DFT results

Bi2Cu2O4Se2Y in I4/mmm
functional: r2SCAN
atomic volume: 16.9 Å³/atom
experimental value: volume = 16.58 Å³/atom (diffraction)

N2Sc2Zr in Immm
functional: r2SCAN
modulus of rigidity: 108 GPa
E: 266 GPa

CuNiS3Sb in P212121, vacancy on the Ni sublattice
functional: HSE06
(-/2-) level relative to the valence band maximum: 0.57 eV
(-/2-) level's depth below the conduction band minimum: 0.86 eV

In2Te5 in C2/m
functional: r2SCAN+rVV10
bandgap pressure coefficient α_P: -137 meV/GPa
calculated derivative of the band gap with respect to ln V: 2.55 eV
calculated volume deformation potential of the minimum direct band gap: 1.63 eV
K: 18.6 GPa

LiHg2BSe4 in I-4, +3% biaxial strain in the (001) plane, other dimensions held
functional: PET-MAD-S 1.6 (machine-learned potential)
ΔE vs. the undeformed cell: 13.76 meV/atom
⟨σ_∥⟩ (tension positive): 2.976 GPa

NiRu2W in P4/mmm, +2% [001] uniaxial strain
functional: MACE-MPA-0 (machine-learned potential)
minimum optical phonon frequency ω_min at the Γ point (imaginary modes negative): 109.7 cm⁻¹

CoNiSi in Pnma, (001) surface
functional: r2SCAN
work function φ: 4.60 eV

Cd2Te6Tl3U in C2/m
functional: r2SCAN+rVV10
U-projected spin moment magnitude from a calculation with spin-orbit coupling: 1.66 μB

AlAu4Mg2Sr in R-3m
functional: r2SCAN
remark: metallic, and in good metals electrons carry most of the heat
B/G: 2.56
longitudinal acoustic velocity: 3.29 km/s
shear sound velocity: 1.67 km/s
mean sound speed: 1.87 km/s
θ_Debye: 203 K
minimum phonon thermal conductivity: 0.49 W m⁻¹ K⁻¹

Cs3LiIrO4 in C2/c
functional: r2SCAN
ΔE to next VB (same spin): 0.38 eV

Bi2O7Y6 in P-4m2
functional: r2SCAN+rVV10
atomic volume: 18.4 Å³/atom

AgPd5Y2 in I4/mmm
functional: r2SCAN
calculated band gap: 0.00 eV